Within OFR2, cubic BaSrFeRuO6 [F-43m] (1 + 1 superlattice) (remark: not the ground state) is found to have a net magnetic moment of 0.47 μB/atom.

Within r²SCAN+rVV10, tetragonal AgMn2InTe4 [I-42m] is found to have a net magnetic moment of 0.00 μB/atom.

cubic NaBaGeTaO6 [F-43m] was studied in HSE06, where its net magnetic moment equals 0.00 μB/atom.

hexagonal BaY4Ga2Te4 [P6_3/mmc] was studied in r2SCAN, where its net magnetic moment equals 0.00 μB/atom.

triclinic Ni8Pd2Cu [P-1] was studied in r2SCAN, where its net magnetic moment equals 0.59 μB/atom.

orthorhombic La3Sc2Zn3 [Immm] was studied in r2SCAN, where its net magnetic moment equals 0.00 μB/atom.

Within r2SCAN, Zr3Fe2Zn3 [P-62m] is found to have a net magnetic moment of 0.40 μB/atom.

Within r²SCAN+rVV10, tetragonal NaSrRu3As3 [P4/nmm] is found to have a net magnetic moment of 0.00 μB/atom.

Within PBEsol+SOC, cubic MoCo2Al [Fm-3m] is found to have a net magnetic moment of 0.61 μB/atom.

Within r2SCAN, orthorhombic ScCoP [Pnma] is found to have a net magnetic moment of 0.29 μB/atom.

rhombohedral Ca2Ta8C9 [R-3m] was studied in revTPSS, where its net magnetic moment equals 0.00 μB/atom.

orthorhombic GdYAl2O6 [Pmn2_1] was studied in r2SCAN (remark: the magnetic order is undecided), where its net magnetic moment equals 0.70 μB/atom.

Within r²SCAN+U, AgNi3O2F6 [P2/m] (remark: the magnetic order is undecided) is found to have a net magnetic moment of 0.00 μB/atom.

Within LDA, L12-ordered Fe3Pt (+0.5% biaxial strain in the (111) plane) is found to have a net magnetic moment of 1.99 μB/atom. As measured, unstrained Fe0.75Pt0.25 (Pm-3m) has a saturation moment per atom of 2.15 μB.

Within PBEsol, monoclinic K6Fe2O5 [Cm] is found to have a net magnetic moment of 0.00 μB/atom.

trigonal Hf2TiV2Se10 [P-3m1] was studied in rVV10, where its net magnetic moment equals 0.15 μB/atom.